Computed values

r2SCAN meta-GGA run on La3Sc7Pt4 in C2/m finished: interband contribution to ε2 at 3 eV = 7.6, interband contribution to ε2 at 5 eV = 9.7
r2SCAN+rVV10 run on Tl₂PmTbS₄ (thallium promethium terbium sulfide) in P2/m, No. 10 finished: barycentre of the filled part of the S 3p band referenced to the valence band edge Ev = -2.53 eV
HSE06 hybrid DFT run on intermetallic Nb₂SnPb₃ in Fdd2, No. 43 finished: atomic volume = 23.5 A^3/atom
HSE06 hybrid DFT run on Sn₄Se₃S in Pmn2₁, No. 31 finished: computed band gap = 0.64 eV; vs measured: Sn4Se3S (alloy, Pnma): band gap 0.99 eV (77 K)
r2SCAN+rVV10 and r2SCAN run on KNaTe in Pnma finished: wavenumber of the most intense infrared band = 107 1/cm, integrated intensity of the strongest infrared absorption band = 59.7 km/mol, total infrared absorption intensity = 306 km/mol, maximum polar LO phonon wavenumber = 191 1/cm
PBEsol+DMFT run on CaCo2O3 in Cmmm finished: largest long-lived d-shell local moment in the paramagnetic state = 2.841 μB, max. instantaneous d moment = 2.882 μB
r2SCAN meta-GGA run on GdYO₃ (gadolinium yttrium oxide) in Pnma, No. 62, (012)-oriented surface, YO-terminated, with O beneath finished: m_loc of the uppermost Gd sites = 6.76 μB
r2SCAN + spin-orbit coupling run on Mg₆Bi₂PN in Fm3̄m, No. 225, holes (remark: The undoped crystal's own electrons and holes change the coefficient by 10 μV/K or more up to 10¹⁸ per cm³ at 600 K and up to 10¹⁹ at 900 K, and the second set's often at heavier doping and lower temperature too. Those values hang on the gap, and on giving electrons and holes the same relaxation time. r2SCAN usually makes a gap too narrow. HSE06 gives these bands a gap of 0.61 eV) finished: peak relaxation-time-normalized power factor at 300 K = 6.8 ×10¹⁰ W/(m K² s), peak relaxation-time-normalized power factor at 600 K = 23 ×10¹⁰ W/(m K² s), peak relaxation-time-normalized power factor at 900 K = 39 ×10¹⁰ W/(m K² s)
r2SCAN+rVV10 run on cubic lithium(100)/cubic trinickel silicide (100) interface, lattice match 4 finished: ideal work of separation = 2.73 J/m^2, shortest nearest-neighbor distance across the interface = 2.45 Å, CPD = -1.95 eV
r2SCAN meta-GGA run on intermetallic LaRhIn₅ in P4/mmm, No. 123 finished: ρλ figure of merit along the worst transport axis = 25.3 ×10⁻¹⁶ Ω m²
r2SCAN + spin-orbit coupling run on WO(P₂O₇) in Pnma, No. 62 finished: valence-band spin splitting Δv = 0.00 meV, coefficient α of the SOC-induced valence-band spin splitting = 0.00 eV Å, SOC-induced conduction-band spin splitting = 0.00 meV, conduction band spin splitting parameter αc = 0.00 eV Å
r2SCAN+rVV10 run on C₁₈H₁₀Cl₂O₂S₂ in P1̄, No. 2 finished: electron occupation of the 3p subshell per sulfur atom = 3.8, barycentre of the filled part of the S 3p band referenced to the valence band edge Ev = -3.57 eV, electron occupation of the 3p subshell per chlorine atom = 5.0, barycentre of the filled part of the Cl 3p band referenced to the valence band edge Ev = -3.88 eV
RS-DDH run on LaCrCl₆ (lanthanum chromium chloride) in Fm3̄m, No. 225 finished: magnetic moment = 0.38 μ_B/atom
r2SCAN+rVV10 run on hexagonal erbium(0001)/rhombohedral praseodymium aluminate (0001) interface (remark: this method failed a lab check: work of separation) finished: ideal work of separation = 1.90 J/m^2
DFT-LDA run on intermetallic Ti₃ZnAl in Cmcm, No. 63, (001)-oriented surface, 7.8 Å slab finished: mean density of states in a window of roughly ±0.2 eV centred on EF = 1.327 states/eV per atom
r2SCAN with HSE06 band edges run on YScO₂Se in P2₁/m, No. 11, magnesium replacing yttrium (MgY), at the allowed chemical potentials that minimize its formation energy (remark: further charges may be stable) finished: defect formation energy of the 0 charge state for EF at the valence band edge = 1.42 eV, defect formation energy of the -1 charge state for EF at the valence band edge = 1.94 eV
PBEsol+DMFT run on TlNiInF₆ (thallium nickel indium fluoride) in P312, No. 149, constrained to the TlNiGaF₆ lattice finished: largest long-lived d-shell local moment in the paramagnetic state = 1.925 μB, max. instantaneous d moment = 1.944 μB
r2SCAN meta-GGA run on Sc3ZrCu4 in P4/mmm finished: interband contribution to ε2 at 0.5 eV = 86, interband contribution to ε2 at 0.75 eV = 53, interband contribution to ε2 at 1 eV = 21, interband contribution to ε2 at 1.25 eV = 12, interband contribution to ε2 at 1.5 eV = 9.9, interband contribution to ε2 at 2 eV = 8.9
r2SCAN meta-GGA run on Ag2InAl in Pmm2 finished: spectral reflectance R(λ) at 450 nm = 72 %, spectral reflectance R(λ) at 550 nm = 75 %, spectral reflectance R(λ) at 633 nm = 78 %, spectral reflectance R(λ) at 650 nm = 78 %
PET-OMat-S (machine-learned potential) run on intermetallic La₂PtPd in Pmc2₁, No. 26 finished: ΔEf = -1.00 eV/atom
r2SCAN meta-GGA run on CaMg(SO₄)₂ in P3̄m1, No. 164 finished: atomic volume = 12.3 A^3/atom
r2SCAN meta-GGA run on YPuO₂Te in I4mm, No. 107 finished: principal EFG component Vzz at the Y site = 7.92 ×10²¹ V/m², quadrupole asymmetry parameter for yttrium = 0.00, principal EFG component Vzz at the O site = -0.97 ×10²¹ V/m², quadrupole asymmetry parameter for oxygen = 0.24, magnitude of the O quadrupole coupling constant = 0.602 MHz, maximum oxygen nuclear quadrupole resonance (NQR) frequency = 0.179 MHz
r2SCAN meta-GGA run on MgZn2S3 in Imm2 finished: rms displacement of Mg along the a axis at 298 K = 0.107 Å, RMS atomic displacement (Mg, b axis, 298 K) = 0.106 Å, u_rms of Mg along c at 298 K = 0.107 Å, rms displacement of Zn along the a axis at 298 K = 0.107 Å, RMS atomic displacement (Zn, b axis, 298 K) = 0.105 Å, u_rms of Zn along c at 298 K = 0.107 Å
r2SCAN meta-GGA run on intermetallic MnPd₅ in P6̄2m, No. 189, (0001)-oriented surface, terminated by 3 Pd, with MnPd₂ beneath and, on the other side, MnPd₂-terminated, with 3 Pd beneath finished: surface energy γ̄ (mean of top and bottom surfaces) = 1.48 J/m^2, average tensile surface stress (τ11 + τ22)/2 = 2.2 N/m